Task: estimate the r2SCAN result for NaZn₄SbTe₃ (P6₃mc).
Answer: minimum vertical gap Eg,dir of the model's initial r²SCAN bands 1.32 eV

Q: What does r2SCAN give for defect chalcopyrite Hg2SnSe4 (I-4)?
A: The minimum vertical gap Eg,dir of the model's initial r²SCAN bands is 0.66 eV.

As measured, CuGa0.5Al0.5Te2 (alloy, I-42d) has a band gap of 1.45 eV (nanostructure).
Q: What does r2SCAN give for ordered CuGa₀.₅Al₀.₅Te₂ (I4̄2m)?
A: The minimum vertical gap Eg,dir of the model's initial r²SCAN bands is 0.59 eV.